Simulation summary

Formula, Symmetry, Method, Result, lab value
AlB2-type tantalum diboride, "P6/mmm, #191", vdW-DF2, cell volume per atom 9.6 Å3/atom, volume 8.90 Å³/atom (diffraction)
LuCu2, Imma, r²SCAN, 400–700 nm absorption cross section per volume of a sphere in water in the small-particle limit 25 μm²/μm³; 700–1350 nm absorption cross section per volume of a sphere in water in the small-particle limit 3.4 μm²/μm³, -